{"formula": "Zr3MnN", "sg": "Cmcm", "xc": "r²SCAN+rVV10", "site magnetic moment (max.) [Bohr magnetons]": 3.62, "saturation magnetization [T]": 0.00, "unsigned degree of spin polarisation at EF [%]": 0.0, "ferromagnetic stabilization energy relative to the lowest competing magnetic order [meV per magnetic atom]": -42}
{"formula": "Sr2Fe2O5", "sg": "P4/mmm", "xc": "r²SCAN", "mean atomic volume [Å³ per atom]": 12.6, "lab value": "Sr2Fe2O5 (Ima2): volume 13.57 Å³/atom (diffraction)"}
{"formula": "MgTi2Si2", "sg": "P4/mbm", "xc": "r²SCAN", "calculated density [g/cm³]": 3.71, "E_hull (compound itself excluded from the hull) [meV/atom]": 135, "atomization energy per atom [eV per atom]": 4.59, "density of states at the Fermi energy [per eV per atom]": 0.76}
{"formula": "Ca(O2)2", "sg": "C2/m", "xc": "r²SCAN", "remark": "the magnetic order is undecided", "total magnetic moment per atom [μB per atom]": 0.40}
{"formula": "Li6MgSn", "sg": "Fm-3m", "xc": "r²SCAN", "formation energy per atom [eV per atom]": -0.15}
{"formula": "KAg3Te2", "sg": "C2/m", "xc": "HSEsol", "mean atomic volume [Å³ per atom]": 27.2, "lab value": "volume 27.66 Å³/atom (diffraction)"}
{"formula": "Sc2Hf3Si3", "sg": "P63/mcm", "xc": "r²SCAN", "formation energy per atom [eV per atom]": -0.78}
{"formula": "TaMoS4", "sg": "C2/m", "case": "2D sheet, 2-layer stack", "xc": "rev-vdW-DF2", "energy of cleavage [J/m^2]": 0.43}